Calculated properties

compound  space group  system  method  remark  result  experimental value
orthorhombic GaFeMn2  Imm2  -  DFT-r2SCAN  -  G-modulus 70 GPa  -
ZrTiVSe6  Cm  -  DFT-r2SCAN  doubtful: it includes the strain energy of another functional's geometry  formation energy from the elements -1.20 eV per atom  -
hexagonal Cu3Pt4  P63/mmc  -  DFT-r2SCAN  -  formation energy from the elements -0.15 eV per atom  -
Si  Ia-3  -  DFT-r2SCAN  metallic, and in good metals electrons carry most of the heat; the lattice part leaves out scattering by electrons, so may be too high  lowest ω_opt(Γ) (< 0 if imaginary) 174.4 cm^-1; mean phonon thermal conductivity κ_ph at a temperature of 300 K 35.85 W/(m·K); mean κ_lat of the monoisotopic crystal at room temperature 37.04 W/(m·K)  thermal conductivity = 20 W/(m K) (polycrystal, 300 K, measured total)
CoPdMnAl  Fm-3m  configurationally random alloy  DFT-r2SCAN  -  mixing energy per atom (ΔE_mix) -10.1 meV/atom; interaction parameter Ω -0.081 eV per shared site; total spin moment per atom 1.26 μ_B/atom; mass per unit volume 7.82 g/cm3; relative volume deviation from Vegard's law 1.9 %  -
BaGa2O4  Fd-3m  -  DFT-r2SCAN  -  static dielectric constant κ 15.4  -
monoclinic SnAu2BaS2Se2  C2  at the lattice parameters of BaAg2SnS2Se2  DFT-HSE06  -  calculated E_g (direct) 0.853 eV  -
trigonal HgGeTe  P3m1  T/K = 300  r²SCAN+rVV10  -  median mean free path Λ of thermal energy carriers 4.7 nm; κ-weighted median phonon speed 1.3 km s⁻¹; median lifetime of heat-carrying phonons 4.5 ps  -
wolframite InTaO4  P2/c  (001) surface, ending in O over O and InTa, from the bulk band edges  DFT-HSE06  -  CBM depth below vacuum 2.98 eV  -
SnSiO4  I-4  -  DFT-r2SCAN  -  mass per unit volume 3.28 g/cm3; decomposition energy ΔE_d (compound minus competing phases) 238 meV/atom; cohesive energy per atom 5.42 eV per atom  -
tetragonal ordered Mg0.5Zn0.5Se  I-42d  valence-band holes  HSE06 + SOC  -  Seebeck coefficient (1e+18 cm⁻³ doping, 600 K) 644 uV/K; Seebeck coefficient (1e+19 cm⁻³ doping, 600 K) 446 uV/K; Seebeck coefficient (1e+20 cm⁻³ doping, 600 K) 255 uV/K; Seebeck coefficient (1e+21 cm⁻³ doping, 600 K) 104 uV/K  -
Ca2Cu4InSn3  P-4m2  -  DFT-r2SCAN  -  mass per unit volume 6.42 g/cm3  -
monoclinic CuPd2La2  C2/m  Ag_Cu, 1 out of 6  DFT-HSE06  doubtful: it includes the strain energy of another functional's geometry  substitution energy E_sub -0.16 eV  -
orthorhombic Ca2SiO4  Fddd  -  PBE0+SOC  -  calculated energy gap 6.73 eV  -
trigonal MoCl4  P-31m  -  r²SCAN+U+rVV10 shifted to the HSE06 gap  -  zero-frequency electronic refractive index 2.15; high-frequency dielectric constant ε_∞ 4.62; real refractive index (589 nm) 2.26; zero-frequency electronic birefringence Δn(0) 0.028; Δn at 589 nm 0.139; direct absorption onset at α = 1 μm⁻¹ 1.71 eV  -
monolayer LaOBr stacked on monolayer MoSTe  -  -  HSE06 with r²SCAN's spin-orbit shift  -  calculated band gap of MoSTe 1.49 eV; calculated band gap of LaOBr 5.54 eV  -
cubic SnCu6O8  Fm-3m  -  r²SCAN+U  -  mean Bader atomic volume of copper 13.9 Å^3; mean Bader atomic volume of tin 10.1 Å^3; mean Bader atomic volume of oxygen 11.7 Å^3  -
monoclinic Ca3Te2O6Br2  C2/m  -  a hybrid's calculation of manganese's light (HSE06 ΔSCF on r²SCAN+U's structure, scaled to measurement)  -  photon energy of Mn(II) emission 1.937 eV  -
monoclinic C4HF3N2O  P21/c  -  r²SCAN+rVV10  -  hole eff. mass (b direction) 7.5 m_0; effective mass of holes at 3° to the c-axis 26 m_0  -
Ba2Ga2Ge  C2/m  -  DFT-r2SCAN  -  main component V_zz of the EFG tensor at Ge -5.84 ×10²¹ V/m²; asymmetry parameter of the electric field gradient at Ge 0.30; abs(C_Q) for Ge 27.7 MHz; max. NQR freq. (Ge) 4.58 MHz  -
tetragonal HgAg2SiSe4  I-42m  neutral Vac_Si, Si-rich  r²SCAN+rVV10  ends as another defect, in which one Se atom has moved into the empty site  change in total magnetic moment 0.0 Bohr magnetons  -
SrNbP  P4/nmm  -  r²SCAN+rVV10  -  reflectance at a wavelength of 450 nm 40 %; reflectance at a wavelength of 550 nm 39 %; reflectance at a wavelength of 633 nm 37 %; reflectance at a wavelength of 650 nm 37 %  -
LiTiSiO4  P4122  -  DFT-HSE06  -  average volume per atom 9.4 Å³/atom  -
orthorhombic In8FeMn3Cu4O20  Pmm2  -  r²SCAN+U  -  net spin moment 0.00 μ_B/atom  -
I-AuBr  -  -  r²SCAN+rVV10  -  ab-plane effective electron mass 0.22 m_0; effective electron mass in the c direction 0.18 m_0  -
monoclinic RbH2PO3  P21/c  F_O, crystallographic site 4e, x/a = 0.45, y/b = 0.51, z/c = 0.85  r²SCAN with HSE06 band edges  further charges may be stable  zero-phonon line energy E_ZPL for capture of a hole by the defect with charge -1 4.36 eV; reorganization energy for hole capture by the q = -1 defect 2.36 eV; mean phonon energy of the q → q + 1 hole-capture transition with q = -1 71 meV; HR factor S, lower limit (h⁺ capture, charge state -1) 33.3; classical activation barrier to radiationless hole capture at a centre of charge -1 0.42 eV; PL peak position for radiative hole capture by the -1 charge state 2.00 eV  -
trigonal PbSnGe2  P3m1  -  DFT-r2SCAN  -  lowest ω_opt(Γ) (< 0 if imaginary) 23.62 cm^-1  -
tetragonal ordered Ba0.5Sr0.5Ca2PAs  I4mm  -  DD-RSH-CAM  -  calculated energy gap 2.44 eV  -
Ga2SeS2  Cc  -  DFT-r2SCAN  -  Pugh ratio (K/G) 1.41; longitudinal wave velocity 4.19 km s⁻¹; shear sound velocity 2.53 km s⁻¹; average acoustic velocity 2.79 km s⁻¹; Debye temperature θ_D 292 K; theoretical minimum κ_L 0.64 W/(m·K)  -
SrIr2Ge2  I4/mmm  -  DFT-r2SCAN  -  orbital-resolved DOS at E_F for Sr 4d (eV⁻¹ per Sr atom) 0.18; orbital-resolved DOS at E_F for Ir 5d (eV⁻¹ per Ir atom) 0.23; orbital-resolved DOS at E_F for Ge 4s (eV⁻¹ per Ge atom) 0.033; orbital-resolved DOS at E_F for Ge 4p (eV⁻¹ per Ge atom) 0.16  -
orthorhombic Nb3U2Ge4  Pnma  -  DFT-r2SCAN  -  g(E_F) 0.62 per eV per atom  -
monoclinic ordered W0.4Mo0.6S2  Cm  free-standing 2D crystal, 1 layer thick  r²SCAN+D3(BJ)  -  cleavage energy 0.45 J m⁻²  -